According to GGA-PBEsol, TiHfSb (I4/mmm) has a lowest optical-branch frequency at the BZ center (negative for an imaginary mode) of 83.51 cm^-1.

According to r²SCAN, PdS (P63/mmc) (-2% biaxial strain in the (0001) plane) has a V/N of 16.0 Å³/atom. Measurements on unstrained PdS (P42/m) find a volume of 17.07 Å³/atom (diffraction).

At the PET-MAD-S 1.6 (machine-learned potential) level, Lu3LiAl2 (P4/mmm) shows a shear modulus (VRH average) of 31.51 GPa, an E_VRH of 79.19 GPa, a second-order elastic constant C11 of 78.30 GPa, a second-order elastic constant C12 of 40.27 GPa, a second-order elastic constant C13 of 43.21 GPa and a second-order elastic constant C33 of 78.20 GPa.

According to r2SCAN+U+rVV10, CsMnInBr4 (P21/m) has a cesium 5p occupation number per atom of 6.0, a Cs 5p-band center vs. VBM (occupied states) of -7.65 eV, a manganese 3d occupation number per atom of 5.2, a Mn 3d-band center vs. VBM (occupied states) of -3.59 eV, an indium 5s occupation number per atom of 1.9 and an In 5s-band center vs. VBM (occupied states) of -2.40 eV.

According to r²SCAN, Ba2In (Pnma) has a Bader volume averaged over Ba sites of 36.2 Å³ and a Bader volume averaged over In sites of 61.6 Å³.

At the HSE06 level, Ti2W2Co2NiPt (Cmmm) shows a calculated bandgap of 0.00 eV.

According to r²SCAN, MgHf6In (P4/mmm) has a ⟨q_Bader⟩(Mg) of 1.48 e, a ⟨q_Bader⟩(Hf) of -0.03 e and a ⟨q_Bader⟩(In) of -1.29 e.

At the r2SCAN with HSE06 band edges level, the point defect O_i in Ge(SeO3)2 (Pa-3) (under the most favorable growth conditions for the defect) shows an energy of formation for net charge +1 with the electron chemical potential at the VBM of 1.66 eV, an energy of formation for net charge 0 with the electron chemical potential at the VBM of 3.11 eV, an energy of formation for net charge -1 with the electron chemical potential at the VBM of 6.82 eV and an energy of formation for net charge -2 with the electron chemical potential at the VBM of 10.30 eV.

At the r²SCAN level, Mg5Au4Sn (P4/mmm) shows a g(EF) of 0.28 per eV per atom.

According to r2SCAN with HSE06 band edges, the point defect Pb_Bi in BiB2O4F (P32) (under the most favorable growth conditions for the defect) has an energy of formation for net charge 0 with the electron chemical potential at the VBM of 1.57 eV and an energy of formation for net charge -1 with the electron chemical potential at the VBM of 3.07 eV.

According to r2SCAN+U and HSE06, Na4FeO3 (Cc) (remark: signs depend on the cell's orientation) has a piezo constant e31 of 0.00 C/m2, a piezo constant e32 of 0.10 C/m2, a piezo constant e33 of 0.19 C/m2 and a piezo constant e35 of -0.15 C/m2.

According to r²SCAN, the (1 1 0) surface of LiPtAl2 (Fm-3m) has a surface energy per unit area of 1.28 J m⁻².

According to r2SCAN+rVV10, K2Bi2SnSe6 (P-31m) has an E(VB) − E(VB−1) of 0.33 eV.

At the SCAN+rVV10 level, AgCuIn2Se4 (I-4) (at p = 4 GPa) shows a V/N of 24.3 Å³/atom.

At the r2SCAN + SOC level, holes in MoN2 (P63/mmc) (remark: The undoped crystal's own electrons and holes change the coefficient by 10 μV/K or more up to 10¹⁸ per cm³ at 900 K, and the second set's often at heavier doping and lower temperature too. Those values hang on the gap, and on giving electrons and holes the same relaxation time. r2SCAN usually makes a gap too narrow. HSE06 gives these bands a gap of 1.50 eV) shows a maximum PF/τ at room temperature of 9.7 ×10¹⁰ W/(m K² s), a maximum PF/τ at 600 K of 30 ×10¹⁰ W/(m K² s) and a maximum PF/τ at 900 K of 54 ×10¹⁰ W/(m K² s).

According to r²SCAN, UNi8 (I4/mmm) has an E_form of -0.09 eV per atom.

At the r2SCAN+rVV10 and r2SCAN level, Mg2CdZn2Se5 (Imm2) shows a maximum thickness-shear electromechanical coupling coefficient k² of 1.7 %, a maximum effective transverse piezoelectric coefficient e31,f of 0.19 C/m2 and a (e31,f²/ε)_max of 0.5 GPa.

According to r²SCAN, Sr3Zn4In2 (C2/m) has a ⟨q_Bader⟩(Sr) of 1.34 e, a ⟨q_Bader⟩(Zn) of -0.62 e and a ⟨q_Bader⟩(In) of -0.77 e.

According to r²SCAN, CuSc6N4 (I4/mmm) (remark: the magnetic order is undecided) has a magnetization M of 0.08 μ_B/atom.

According to r2SCAN+rVV10, Hg2Se3S (P21) has a V/N of 26.0 Å³/atom.

According to HSE06, KCm2NbO6 (C2/m) has a calculated bandgap of 4.19 eV.

At the r²SCAN level, CrCu7 (Fm-3m) shows a magnetisation μ0M of 0.52 T and a P(EF) of -30 %.

At the r²SCAN level, Ag7Te2Br3 (Cmc21) shows a shear modulus of elasticity of 10 GPa and an elastic modulus of 28 GPa.

At the HSE06+D3(BJ) level, C6H8N2Te2 (P21/c) (at p = 4.5 GPa) shows a calculated bandgap of 0.00 eV.

At the r²SCAN level, RbK2PtO4 (I-4m2) shows a formation energy relative to the convex hull of 3 meV/atom, a cohesive energy Ec of 3.66 eV per atom, a calculated density of 4.76 g/cc and an E_form (SOC) of -1.232 eV per atom.

According to r²SCAN, Li2HfS3 (C2/c) has an E(VB) − E(VB−1) of 0.06 eV.

At the r²SCAN level, VAlO2 (R-3m) (remark: doubtful: the cells may be in different spin or electronic states, so their differences needn't come from the stated change) shows a lowest optical-branch frequency at the BZ center (negative for an imaginary mode) of 181.7 cm^-1.

According to r²SCAN, TaNi6Cu5 (P2/m) has a spectral width of the indefinite-permittivity range of 0.00 eV and a ⟨ε2^inter⟩ (800–2500 nm) of 55.

According to r2SCAN+rVV10, the NbSb2(20-1)/Gd2O3(110) interface (remark: this method failed a lab check: work of separation) has an ideal work of separation of 0.775 J m⁻².

According to r²SCAN, K2Na4Be2O5 (P42/mnm) has a vibrational free energy F_vib at T = 50 K of 64 meV/atom, a vibrational free energy F_vib at T = 100 K of 62 meV/atom, a vibrational free energy F_vib at T = 200 K of 51 meV/atom, a vibrational free energy F_vib at T = 298 K of 33 meV/atom, a vibrational free energy F_vib at T = 600 K of -61 meV/atom and a vibrational free energy F_vib at T = 1000 K of -241 meV/atom.

At the r2SCAN+rVV10 level, the AgBr(110)/CuInSe2(110) interface shows an ideal work of separation of 0.715 J m⁻², a minimum interfacial distance of 2.65 Å and an interface dipole of 0.167 eV.

According to r²SCAN, BaMn2Sb2 (I4/mmm) has a calculated bandgap of 0.54 eV. As measured, it has a band gap of 0.41 eV (tetragonal ThCr2Si2-type, four-probe electrical resistivity).